formula & symmetry & functional & remark & result & expt. \\
\hline
ZrO2 & P42/nmc & DFT-r2SCAN & - & ε∞ 5.07 & electronic permittivity 4.9 (tetragonal, orientation average) \\
rock-salt CsBr & Fm-3m & r²SCAN and r²SCAN+rVV10 & - & ε∞ 2.50; ε0 − ε∞ 2.36; optical refractive index 1.58; double refraction 0.000; sub-bandgap reflectance 0.051; electronic dipole polarizability 7.49 Å³ per formula unit & CsBr (CsCl structure, Pm-3m): electronic permittivity 2.78 (290 K); CsBr (Pm-3m): refractive index 1.67 (infrared optical material) \\
BaGaGdO7Zn3 & P6_3mc & DFT-HSE06 & - & ε∞ 3.57; optical refractive index 1.89; double refraction 0.002; sub-bandgap reflectance 0.095; electronic dipole polarizability 20.1 Å³ per formula unit & - \\
NiO6Si2Sr & C2/c & DFT-HSE06 & - & ε∞ 3.05; optical refractive index 1.75; double refraction 0.041; sub-bandgap reflectance 0.074; electronic dipole polarizability 11.1 Å³ per formula unit & - \\
CrLaMnO6 & P-31c & r²SCAN+U and HSE06 & - & ε∞ 6.09; ε0 − ε∞ 22.8; optical refractive index 2.47; double refraction 0.437; sub-bandgap reflectance 0.179; electronic dipole polarizability 16.5 Å³ per formula unit & - \\
HfMnO6Sr2 & C2/m & DFT-HSE06 & - & ε∞ 4.90; optical refractive index 2.21; double refraction 0.006; sub-bandgap reflectance 0.142; electronic dipole polarizability 16.5 Å³ per formula unit & - \\
yttrium fluoride & P6_3cm & DFT-HSE06 & - & ε∞ 2.56; optical refractive index 1.60; double refraction 0.008; sub-bandgap reflectance 0.053; electronic dipole polarizability 3.74 Å³ per formula unit & YF3 (Pnma): electronic permittivity 2.397 (along b, 295 K, polarized infrared reflectance), refractive index 1.46 (at 2500 nm) \\
NbO6Sr2Tm & Imm2 & DFT-r2SCAN & has imaginary modes & ε∞ 4.18; optical refractive index 2.04; double refraction 0.007; sub-bandgap reflectance 0.118; electronic dipole polarizability 17.5 Å³ per formula unit; max. polar LO freq. 858 cm^-1 & - \\
CuLa2S4 & P2_1/c & DFT-HSE06 & - & ε∞ 6.92; optical refractive index 2.63; double refraction 0.054; sub-bandgap reflectance 0.202; electronic dipole polarizability 24.6 Å³ per formula unit & - \\
silica & C222_1 & DFT-HSE06 & - & ε∞ 2.12; optical refractive index 1.46; double refraction 0.002; sub-bandgap reflectance 0.035; electronic dipole polarizability 2.90 Å³ per formula unit & size of the birefringence 0.003 (α-tridymite, at 589 nm); SiO2 (amorphous): electronic permittivity 2.25; SiO2 (quartz, P3121): refractive index 1.5442 (at 589 nm, 293 K) \\
Ag2O7V2 & C2/m & DFT-HSE06 & - & ε∞ 5.71; optical refractive index 2.39; double refraction 0.792; sub-bandgap reflectance 0.168; electronic dipole polarizability 23.6 Å³ per formula unit & - \\